[DFT (r2SCAN)] SrCa4O5 in I4/m: decomposition energy (negative if stable) = 24 meV atom⁻¹
[GFN1-xTB (tight binding)] CuCl (cuprous chloride) in F-43m, on the lattice of CuBr: electron band mass = 0.51 mₑ [experiment: unstrained CuCl (F-43m): electron mass 0.41 m_e]
[DFT (r2SCAN)] Mn2VReO6 in P2_1/c: magnetization M = 0.6 μB per atom
[r2SCAN+U] MnSb2F12 in R-3: ρ_calc = 4.10 g/cc
[DFT (r2SCAN)] Ba4Pd11Cd2 in R-3m: ΔEf = -0.5 eV/atom
[hybrid DFT (HSE06)] Bi2CuO2Br3 in Cmcm: theoretical minimum direct band gap = 1.98 eV, theoretical band-gap energy (incl. SOC) = 1.10 eV
[HSE06@PBE] Rb2InGaSe4 in I-42m: theoretical electronic band gap = 2.9 eV
[TPSS] fluorite-type mercury(II) fluoride, at 6 GPa: electron band mass = 0.30 mₑ
[DFT (r2SCAN)] Li15Cu8Al6 in R-3m: volume = 14 Å^3/atom
[DFT (PBE)] LaCu2InO4 in C2/m, -2% biaxial strain in the (001) plane: wavenumber of the lowest-lying optical phonon at the Brillouin zone centre (negative if imaginary) = 70.07 1/cm
[DFT (r2SCAN)] LiMgPd in P4/nmm: ρ_calc = 4.63 g/cc, decomposition energy (negative if stable) = 95 meV atom⁻¹, atomisation energy per atom = 2.85 eV/atom, DOS(EF) = 0.30 per eV per atom
[hybrid DFT (HSE06)] Pb2CdF6 in P-3m1: volume = 16 Å^3/atom
[PET-OMAD-S (machine-learned potential)] Rb2BrF in P4/mmm: volume = 33 Å^3/atom
[HSE06@PBE] HfZr3O8 in Pmm2, +3% biaxial strain in the (010) plane, other dimensions held: theoretical electronic band gap = 6.1 eV
[hybrid DFT (HSE06)] KLaHf2O6 in R32: theoretical minimum direct band gap = 5.48 eV
[DFT (r2SCAN)] KCuTi2Se4 in R-3m: ρ_calc = 5.12 g/cc, atomisation energy per atom = 4.15 eV/atom, DOS(EF) = 0.28 per eV per atom
[hybrid DFT (HSE06)] Y2ThO4F2 in P-3m1: theoretical minimum direct band gap = 6.48 eV
[DFT (LDA)] AgCuI2 in I4/mcm (remark: doubtful: the gap is so narrow that the bands may be crossed or inverted): theoretical lowest direct bandgap = 0.104 eV
[DFT (PBE)] PdPb2 in I4/mcm: lattice parameter a = 7.010 Å, lattice constant c = 5.939 Å [experiment: a = 6.849, c = 5.833 Å (CuAl2 type, X-ray diffraction)]
[DFT (PBEsol)] wurtzite boron phosphide, at 1.5 GPa (remark: without LO-TO splitting): highest Γ-point phonon frequency = 814 1/cm [experiment: BP (zinc blende, F-43m) at ambient pressure: highest zone-centre phonon 794 cm⁻¹ (300 K, Raman scattering)]
[r2SCAN, from the optical spectrum] MgRuGe in P4/nmm: free-carrier plasma frequency ωp = 2.91 eV
[r2SCAN+rVV10, averaged at 300 K] brucite magnesium dihydroxide in P-3m1: direction-averaged hole mass = 3.93 mₑ
[r2SCAN+rVV10] CaCuO2Br in Cmcm: ΔEf = -1.8 eV/atom
[optB86b-vdW] Hg3(BF4)F in P1: magnetization M = 0.0 μB per atom